Simulation summary

## Al2Sc2YN5 [Cm]
PET-OMAD-S+D3(BJ) (machine-learned potential) results
average volume per atom: 10.5 Å^3/atom

## Al4PAsSb2 [Cm], -1.5% uniaxial strain along [001]
HSE results
calculated lowest direct bandgap: 1.690 eV
directional harmonic mean hole mass ⟨1/mh*⟩⁻¹: 0.255 mₑ
strain energy: 1.862 meV per atom
σ (uniaxial, tension positive): -1.543 GPa

## TiAlO3 [R-3]
PBEsol+DMFT results
largest local d moment surviving at long times in the paramagnet: 0.634 μ_B
largest instantaneous d-shell magnetic moment: 1.360 μ_B
QP mass enhancement: 2.183

## Ti2Sc2N3 [C2/m]
r²SCAN results
zz component of the Sc electric-field-gradient tensor in its principal axis system: 0.88 ×10²¹ V/m²
(Vxx − Vyy)/Vzz at the Sc site: 0.21
modulus of the scandium nuclear quadrupole coupling e²Qq/h: 4.68 MHz
frequency of the uppermost Sc NQR line: 0.998 MHz
zz component of the Ti electric-field-gradient tensor in its principal axis system: -4.48 ×10²¹ V/m²
(Vxx − Vyy)/Vzz at the Ti site: 0.43

## hafnium titanate [P21212]
r²SCAN results
average volume per atom: 11.2 Å^3/atom

## chalcopyrite CuGaTe2 [I-42d], temperature: 300, mass of: Te, mass: 32.1
Boltzmann equation in the hybrid HSE06, with Te's mass set to 32.1 results
average lattice thermal conductivity at 300 K from the Boltzmann transport equation (HSE06, mass of one element changed): 11.50 W/(m·K)
largest principal value of the HSE06 BTE lattice thermal conductivity tensor at 300 K after mass substitution on one element: 12.01 W/(m·K)
lowest directional κL at 300 K from the HSE06 phonon Boltzmann transport equation with one element's mass modified: 11.25 W/(m·K)
lattice thermal conductivity anisotropy ratio κ_max/κ_min at 300 K (BTE, HSE06, one element's mass changed): 1.07
directionally averaged lattice thermal conductivity of the isotopically pure crystal at 300 K from the Boltzmann transport equation using HSE06, with an altered atomic mass for one element: 11.63 W/(m·K)
phonon ⟨Γ/ω⟩ at 300 K (HSE06, BTE, modified mass for one element): 1.48 %

## FeCu5Cl12 [P-1]
r2SCAN+U+rVV10 results
average volume per atom: 21.1 Å^3/atom

## VTiCu6Se8 [P-4m2]
r²SCAN results
ε′(633 nm): 10
imaginary part of the relative permittivity at 633 nm: 4.9

## ZnCa4O5 [I4]
r²SCAN results
modulus of rigidity: 69.4 GPa
elastic modulus (E): 174 GPa
lateral contraction ratio ν: 0.25
theoretical density: 3.90 g cm⁻³
incompressibility K: 116 GPa
Ranganathan–Ostoja-Starzewski anisotropy index: 0.13

## MoNi3P2 [Pmc21]
r²SCAN results
ħω_p: 2.05 eV
square root of the mean-square Fermi velocity: 2.15 ×10⁵ m/s
figure of merit ρ0λ: 27.6 ×10⁻¹⁶ Ω m²
smallest principal plasma frequency: 1.20 eV
maximum plasma energy ħω_p: 2.74 eV
figure of merit ρλ along the optimal transport axis: 16.8 ×10⁻¹⁶ Ω m²

## FeLaSi2 [Pnma]
r²SCAN results
ħω_p: 2.27 eV
square root of the mean-square Fermi velocity: 2.80 ×10⁵ m/s
figure of merit ρ0λ: 28.6 ×10⁻¹⁶ Ω m²
smallest principal plasma frequency: 1.57 eV
maximum plasma energy ħω_p: 2.91 eV
figure of merit ρλ along the optimal transport axis: 18.8 ×10⁻¹⁶ Ω m²

## ZrGe16Si15S48 [P1]
r2SCAN+rVV10 results
modulus of rigidity: 12 GPa
elastic modulus (E): 30 GPa

## GaSrBa3 [C2/m]
r²SCAN results
zz component of the Sr electric-field-gradient tensor in its principal axis system: -3.35 ×10²¹ V/m²
(Vxx − Vyy)/Vzz at the Sr site: 0.96
modulus of the strontium nuclear quadrupole coupling e²Qq/h: 24.7 MHz
frequency of the uppermost Sr NQR line: 3.79 MHz
zz component of the Ga electric-field-gradient tensor in its principal axis system: -3.26 ×10²¹ V/m²
(Vxx − Vyy)/Vzz at the Ga site: 0.28

## PbAl2BaO6 [R-3]
HSE06+BSE results
Eb (lowest direct exciton): 1.037 eV
lowest bright exciton energy: 3.575 eV
refractive index at 589 nm including excitonic effects: 1.910

## Am2MnRaS5 [I4/mcm]
r²SCAN results
saturation magnetic polarisation Js: 0.92 T
DOS spin polarization at EF: 100 %

## Zr4AmGd3O14 [R-3m]
r2SCAN shifted to the HSE06 gap results
static index of refraction (electronic only): 1.97
ion-clamped dielectric constant: 3.88
real refractive index (589 nm): 2.00
optical birefringence (λ → ∞): 0.003
refractive-index anisotropy at 589 nm: 0.002
Abbe coefficient: 51

## C24H26N4O6S2 [P-1]
r2SCAN+rVV10 results
stiffness matrix element C44: 7.6 GPa
stiffness matrix element C55: 3.8 GPa
stiffness matrix element C66: 12.6 GPa
stiffness matrix element C14: -3.7 GPa
stiffness matrix element C15: -3.2 GPa
stiffness matrix element C16: 1.9 GPa

## Cm2SiAt2 [P-3m1]
r2SCAN+rVV10 results
Cm 6d PDOS at EF (states/eV/Cm atom): 0.16
Cm 5f PDOS at EF (states/eV/Cm atom): 0.009
Si 3p contribution to N(EF) in states per eV per Si atom: 0.13
At 6p contribution to N(EF) in states per eV per At atom: 0.047

## film of Co (0001) on HfC (001)
r2SCAN+rVV10 results
work of separation W_sep: 3.00 J/m²
min(W_sep, 2γ_metal): 3.00 J/m²
wetting angle: 80 deg
film–substrate separation: 1.86 angstrom

## ZrNi2Cu [I4/mmm]
MACE-MPA-0 (machine-learned potential) results
GH: 62.00 GPa
Hill Young's modulus EH: 164.2 GPa
C11: 209.5 GPa
C12: 116.9 GPa
C13: 134.2 GPa
C33: 216.8 GPa

## SnMgLa2 [Fm-3m]
r²SCAN results
ħω_p: 3.32 eV
square root of the mean-square Fermi velocity: 4.49 ×10⁵ m/s
figure of merit ρ0λ: 22.9 ×10⁻¹⁶ Ω m²

## BiLaO2Te [I4mm]
r²SCAN results
modulus of rigidity: 17.3 GPa
elastic modulus (E): 48.0 GPa
lateral contraction ratio ν: 0.39
theoretical density: 7.90 g cm⁻³
incompressibility K: 69.7 GPa
Ranganathan–Ostoja-Starzewski anisotropy index: 22

## ZrScSb2 [I41/amd]
r2SCAN+rVV10 results
zz component of the Sc electric-field-gradient tensor in its principal axis system: 0.21 ×10²¹ V/m²
(Vxx − Vyy)/Vzz at the Sc site: 0.00
modulus of the scandium nuclear quadrupole coupling e²Qq/h: 1.09 MHz
frequency of the uppermost Sc NQR line: 0.234 MHz
zz component of the Zr electric-field-gradient tensor in its principal axis system: 0.25 ×10²¹ V/m²
(Vxx − Vyy)/Vzz at the Zr site: 0.00

## C4H4N4Cl2 [P21/c]
r2SCAN+rVV10 shifted to the HSE06 gap results
refractive index at 589 nm in a direction 10° from the a axis: 1.72
refractive index (589 nm, 33° from c): 2.00
b-axis refractive index at 589 nm: 2.31

## In2PtY6 [P-62m]
r²SCAN results
saturation magnetic polarisation Js: 0.14 T
DOS spin polarization at EF: 61 %

## Al6Ga12Mg [R-3]
r²SCAN results
density of electronic states at εF: 0.37 per eV per atom

## VMg14CaO16 [Pmmm]
r2SCAN+U shifted to the HSE06 gap results
static index of refraction (electronic only): 1.75
ion-clamped dielectric constant: 3.06
real refractive index (589 nm): 1.77
optical birefringence (λ → ∞): 0.015
refractive-index anisotropy at 589 nm: 0.018
Abbe coefficient: 52

## VK3Te4 [I-43m]
r2SCAN+rVV10 results
V–Te nearest-neighbor distance: 2.51 angstrom
K–Te nearest-neighbor distance: 3.42 angstrom

## FeCoCuF6 [P42nm]
r2SCAN+U results
u_rms of F along c at 298 K: 0.108 angstrom
rms displacement of F perpendicular to c at 298 K: 0.129 angstrom

## AuAgN4Te2 [P-1]
HSE06+D3 results
frequency of the lowest Γ-point optical mode (negative values denote imaginary frequencies): 31.92 1/cm

## zircon-type gadolinium vanadate, uniaxial strain ε = +1.5% along [110]
r²SCAN results
remark: doubtful
directional harmonic mean hole mass ⟨1/mh*⟩⁻¹: 7.548 mₑ

## strontium pyrotantalate [Cmcm], As on the O site (site 4 of 5), 1 out of 28
GGA-PBEsol results
calculated maximum bandgap in the neighbourhood of the Fermi energy: 1.126 eV
calculated occupied-unoccupied gap: 0.542 eV
measured: undoped Sr2Ta2O7 (Cmcm): band gap 4.6 eV